lanthanum nickel boride LaNi$_{12}$B$_{6}$ (space group Cmc2$_{1}$, orthorhombic)
functional: rVV10
m$_{spin}$(Ni): 0.00 μB

NiWO4 (space group P2/c)
functional: vdW-DF2
m$_{spin}$(Ni): 1.54 μB
expt.: ordered moment 2.25 μB (for Ni, by neutron diffraction, on a single crystal)